First-principles data

When Al4In3P4As3 (R3m, No. 160) (at 3 GPa) is calculated with HSE06, the ΔV/V is -3.659 %.

We ran r²SCAN+rVV10 on Fr2PdBr6 (Fm-3m) and found that its electron occupation of the 4d subshell per palladium atom is 8.5, its band center ε_4d − E_VBM of occupied Pd states is -3.40 eV, its electron occupation of the 4p subshell per bromine atom is 5.4 and its band center ε_4p − E_VBM of occupied Br states is -1.32 eV.

When V4CuO11 (Cm, No. 8) is calculated with r²SCAN, the Curie temperature (Tc) is 3.3 K, the magnetic transition temperature from mean-field theory (MFT) is 13 K, the Curie-Weiss temperature θ_CW is 13 K and the width of the magnon spectrum is 13 meV.

When Pt3Mn2Ta (P4/mmm, No. 123) is calculated with r²SCAN + spin-orbit coupling, the m_orb(Ta) for M ∥ [110] is -0.008 μ_B.

We ran r²SCAN on Ru2MgO5 (P2_1/c, No. 14) and found that its mean atomic volume is 10 A^3/atom.

We ran HSE06 on VCu (P4/mmm) and found that its lowest zone-centre optic mode frequency (negative when imaginary) is 210.7 cm^-1.

We ran r²SCAN + spin-orbit coupling on conduction electrons in Pt2BaS3 (P4_12_12, No. 92) (remark: The undoped crystal's own electrons and holes change the coefficient by 10 μV/K or more up to 10¹⁸ per cm³ at 900 K, and the second set's often at heavier doping and lower temperature too. Those values hang on the gap, and on giving electrons and holes the same relaxation time. r2SCAN usually makes a gap too narrow) and found that its 300 K Seebeck coefficient when doped to 1e+18 carriers per cubic centimeter is -660 uV/K, its 300 K Seebeck coefficient when doped to 1e+19 carriers per cubic centimeter is -462 uV/K, its 300 K Seebeck coefficient when doped to 1e+20 carriers per cubic centimeter is -265 uV/K and its 300 K Seebeck coefficient when doped to 1e+21 carriers per cubic centimeter is -86 uV/K.

When Mn3K4F10 (I4/mmm, No. 139) is calculated with HSE06, the highest Mn on-site moment magnitude within atom-centered spheres is 4.24 μ_B.

We ran RS-DDH on Ir substituting for Mo (site 1 of 2) in β′-MoO3 (P2_1/c, No. 14) (1 in 8) and found that its computed widest band gap in the vicinity of the Fermi level is 1.421 eV, its computed energy gap between occupied and unoccupied states is 1.421 eV, its net spin magnetisation per cell is 3 μ_B and its largest on-site spin moment is 1.063 μ_B. Measurements on undoped MoO3 (Pnma) find an optical gap of 3.05 eV (direct edge, optical spectra).

We ran r²SCAN on SrNiS2 (P4/nmm) and found that its compression modulus is 58 GPa.

When CsScSe2O6 (Pnma, No. 62) (on the r2SCAN structure) is calculated with mBJ, the computed smallest direct gap is 5.11 eV. Measurements on CsScSe2O6 (Pnma) find an optical gap of 5.2 eV (298 K, UV-vis diffuse reflectance).

We ran r²SCAN+rVV10 on B66N26C8 glass (ρ = 3.087 g/cm³) (remark: a learned potential made the glass; the glass is under strong stress; this method failed its lab check; its conductivities tend to be low) and found that its AF thermal conductivity at 600 K is 3.26 W/mK.

We ran r²SCAN on the SnRhS (100) surface (P2_1/c, No. 14) (terminated by S over Rh) and found that its tensile surface stress τ averaged over in-plane directions is 0.6 N/m.

When the In0.25Al0.0625Ga0.6875As/In0.5625Al0.4375As0.6875P0.3125 heterojunction on InP(110) is calculated with HSE06 + spin-orbit coupling, the conduction band step from In0.25Al0.0625Ga0.6875As to In0.5625Al0.4375As0.6875P0.3125 is 0.486 eV, the valence band step from In0.5625Al0.4375As0.6875P0.3125 to In0.25Al0.0625Ga0.6875As is 0.349 eV, the computed band gap of In0.25Al0.0625Ga0.6875As is 0.636 eV and the computed band gap of In0.5625Al0.4375As0.6875P0.3125 is 1.472 eV.

We ran r²SCAN+DMFT at 600 K on Cu2MnAl Heusler alloy (Fm-3m) (double counting: following, bands: r2scan, kelvin: 600) and found that its relative resistivity variation (assumed scattering rate 1/τ → 0.1/τ) is 5 %, its paramagnetic PF (DMFT, 600 K) is 1.9 μW/(cm K²) and its κ_e(600 K) from paramagnetic DMFT is 13.3 W/mK.

We ran r²SCAN on Sr2CuGe2 (C2/m) and found that its single-crystal elastic constant C44 is 37.8 GPa, its single-crystal elastic constant C55 is 34.1 GPa, its single-crystal elastic constant C66 is 28.0 GPa, its single-crystal elastic constant C15 is -8.9 GPa, its single-crystal elastic constant C25 is 3.4 GPa and its single-crystal elastic constant C35 is -13.5 GPa.

We ran r²SCAN on NdS2 (P4/nmm) and found that its average Bader volume of Nd is 17.7 Å3 and its average Bader volume of S is 23.6 Å3.

We ran r²SCAN+U on NpMnO4 (Cmmm, No. 65) and found that its plasma frequency ω_p is 1.45 eV, its rms band velocity at the Fermi level is 2.57 ×10⁵ m/s, its ρ_0 × λ is 63.4 ×10⁻¹⁶ Ω m², its plasma frequency along the direction where it is lowest is 1.06 eV, its ω_p,max is 1.77 eV and its ρ_0λ along the best axis is 43.0 ×10⁻¹⁶ Ω m².

When an O vacancy defect in Sr4As2O (I4/mmm, No. 139) is calculated with r²SCAN+rVV10 with HSE06 band edges (remark: further charges may be stable), the zero-phonon line (ZPL) for hole capture at q = 0 is 1.59 eV, the relaxation energy E_rel (hole capture, initial charge 0) is 0.26 eV, the mean phonon energy of the q → q + 1 hole-capture transition with q = 0 is 22 meV, the lower bound on the electron–phonon coupling strength (Huang–Rhys S) for hole capture at defect charge 0 is 11.7, the classical hole capture barrier (q = 0) is 1.66 eV and the vertical emission energy for radiative hole capture by the 0 state is 1.32 eV.

We ran r²SCAN on Al3AgCa3 (C2/m, No. 12) and found that its Fermi-level density of states is 0.65 per eV per atom.

When IrRu3O8 (Immm, No. 71) (at 600 K) is calculated with r²SCAN, the 3rd-order/2nd-order force ratio in percent for thermal displacements with classical statistics is 17, the 4ph percentage of the scattering rate of heat-carrying modes is 6 and the percent of lattice heat conduction due to interband phonon tunneling is 1.

We ran PET-OMat-S (machine-learned potential) on BiRbSe2 (R-3m, No. 166) and found that its lowest zone-centre optic mode frequency (negative when imaginary) is 50.17 cm^-1, its average lattice thermal conductivity at room temperature is 1.155 W/mK, its basal-plane (⊥ c) lattice thermal conductivity at room temperature is 1.287 W/mK, its κ_L along the c axis at room temperature is 0.891 W/mK and its directionally averaged lattice thermal conductivity at room temperature without isotope scattering is 1.158 W/mK.

We ran r²SCAN on GaNb3P6O24 (R3, No. 146) and found that its phonon cutoff frequency is 1307 cm^-1, its highest Γ-point LO phonon wavenumber is 1307 cm^-1, its ⟨ω_ph⟩ is 507 cm^-1, its Θ_D from the first moment of the phonon DOS is 972 K, its widest phononic band gap is 243 cm^-1 and its vibrational energy at 0 K is 94.2 meV per atom.

When Co4MnSc (F-43m, No. 216) is calculated with GGA-PBEsol, the elastic constant C44 is 77.57 GPa, the largest normal-mode wavenumber at the simulation cell's Brillouin-zone center is 382.3 cm^-1, the largest on-site spin moment is 3.536 μ_B, the ν_VRH is 0.341, the longitudinal acoustic velocity (polycrystalline average) is 5.718 km/s and the shear sound speed (polycrystalline) is 2.812 km/s.

We ran r²SCAN on Ga2O3 (Pbcn) and found that its slope of ω(P) for the highest-energy phonon is 4.2 cm-1/GPa, its mode Grüneisen parameter γ of the highest optical phonon is 1.36, its γ_min for phonon modes with ω ≥ 50 cm-1 is 0.63 and its K_0 is 236 GPa. Experiment gives Ga2O3 (β, C2/m) a bulk modulus of 185 GPa (single crystal).

We ran r²SCAN on Al3Os4Ta (Im-3m, No. 229) and found that its magnetic moment is 0.0 μB/atom.

When rock-salt PbS is calculated with r²SCANh, the electronic contribution to the dielectric constant is 13.0. In experiments on PbS (Fm-3m), the electronic permittivity is 17.2 (cubic).

We ran r²SCAN on AlIrLa (Pbcm, No. 57) and found that its electronic density of states N(E_F) with SO coupling is 0.45 per eV per atom and its cohesion energy calculated with SO coupling is 5.48 eV per atom.

We ran r²SCAN+SOC on Sr2PN (Cm) and found that its mean atomic volume is 27 A^3/atom.

When Al3Sr3N5 (P-1, No. 2) is calculated with r²SCAN, the single-crystal elastic constant C44 is 76.7 GPa, the single-crystal elastic constant C55 is 62.2 GPa, the single-crystal elastic constant C66 is 56.9 GPa, the single-crystal elastic constant C14 is -17.7 GPa, the single-crystal elastic constant C15 is 1.8 GPa and the single-crystal elastic constant C16 is -5.7 GPa.

We ran r²SCAN on AcOCl (P4/nmm, No. 129) (at 300 K) and found that its phonon frequency at which cumulative κ_lat reaches 50% of the total is 66 cm^-1 and its phonon frequency at which cumulative κ_lat reaches 90% of the total is 329 cm^-1.

We ran r²SCAN on AgPdHf (P4/nmm, No. 129) and found that its electronic density of states N(E_F) with SO coupling is 0.30 per eV per atom.